Simulation summary

r2SCAN+rVV10 run on NaBa₂O (space group I4/mcm, #140) finished: V/N = 44 Å^3/atom
DFT (r2SCAN) run on Fr₃AuSn₄ (space group Pmmn, #59) finished: V/N = 46 Å^3/atom
DFT-PBE run on FeO(OH) (space group Pna2₁, #33) finished: V/N = 14 Å^3/atom [lab value: FeO(OH) (Cmc21): volume = 9.32 Å³/atom (diffraction)]
r2SCAN+rVV10 run on SO4Br2 (space group Fdd2) finished: V/N = 18 Å^3/atom
DFT-PBE run on ordered Ga₀.₅Sc₀.₅N (space group R3m, #160) finished: V/N = 13 Å^3/atom
DFT (r2SCAN) run on BeThO₃ (space group R3̄c, #167) finished: V/N = 14 Å^3/atom
PW91 run on HfZr₂TiO₈ (space group C222, #21), +1.2% biaxial strain in the (001) plane finished: V/N = 14 Å^3/atom
DFT (r2SCAN) run on InIr₃S₆ (space group R3, #146) finished: V/N = 18 Å^3/atom
DFT (r2SCAN) run on SnSi3 (space group P3m1) finished: V/N = 23 Å^3/atom
r2SCAN+rVV10 run on BaSrTi₂O₆ (space group Cm, #8) finished: V/N = 12 Å^3/atom
DFT (r2SCAN) run on Na2Au3Sn (space group P63/mmc), no spin finished: V/N = 21 Å^3/atom
r2SCAN+rVV10 run on RbAu2As4 (space group I4/mmm) finished: V/N = 26 Å^3/atom
DFT (r2SCAN) run on Y₄MgGe₃ (space group P3̄1m, #162) finished: V/N = 24 Å^3/atom
DFT-PBEsol run on KCrCl₃ (space group Pm3̄m, #221) finished: V/N = 23 Å^3/atom
r2SCAN+rVV10 run on InBF₄ (space group F4̄3m, #216) finished: V/N = 17 Å^3/atom [lab value: InBF4 (Pnma): volume = 16.09 Å³/atom (diffraction)]
DFT (r2SCAN) run on BaGeP₂S₆ (space group P2₁, #4) finished: V/N = 25 Å^3/atom
AM05 run on KN₃ (space group R3̄m, #166) finished: V/N = 21 Å^3/atom [lab value: KN3 (I4/mcm): volume = 16.62 Å³/atom (diffraction)]
SevenNet-l3i5+D3(BJ) (machine-learned potential) run on HfSiC₂ (space group P3m1, #156), +1.6% biaxial strain in the (0001) plane finished: V/N = 13 Å^3/atom
AM05 run on ordered Hf₀.₅Zr₀.₅C (space group I4₁/amd, #141) finished: V/N = 12 Å^3/atom
DFT-PBE run on Ni2Be2As (space group P-3m1) finished: V/N = 11 Å^3/atom
r2SCAN+rVV10 run on Rh₂CuSb (space group Fm3̄m, #225) finished: V/N = 14 Å^3/atom
DFT (r2SCAN) run on Sr₃RhSi (space group P4/nmm, #129) finished: V/N = 37 Å^3/atom
DFT (r2SCAN) run on Os6Be4Si5 (space group Fmmm) finished: V/N = 12 Å^3/atom
HSEsol run on Ba₅Nb₄S₁₅ (space group P6₃/mmc, #194) finished: V/N = 24 Å^3/atom
DFT-PBE run on Lu (space group P63/mmc) finished: V/N = 29 Å^3/atom [lab value: volume = 29.69 Å³/atom (diffraction)]
DFT-PBE run on SrMgSi (space group P4/nmm) finished: V/N = 26 Å^3/atom
r2SCAN+rVV10 run on Rb2LiAlF6 (space group Fm-3m) finished: V/N = 13 Å^3/atom
r2SCAN+U run on AgFe(SO₄)₂ (space group C2/m, #12) finished: V/N = 13 Å^3/atom
DFT (r2SCAN) run on TiNb₂ON₄ (space group Cmc2₁, #36) finished: V/N = 12 Å^3/atom
r2SCAN+rVV10 run on CsSn₂Cl₅ (space group Ima2, #46) finished: V/N = 30 Å^3/atom [lab value: CsSn2Cl5 (I4/mcm): volume = 30.91 Å³/atom (diffraction)]
DFT-PBEsol run on CdAs₂O₆ (space group P3̄1m, #162) finished: V/N = 11 Å^3/atom [lab value: volume = 10.91 Å³/atom (293 K, diffraction)]
DFT (r2SCAN) run on LaPt (space group Cmcm, #63) finished: V/N = 25 Å^3/atom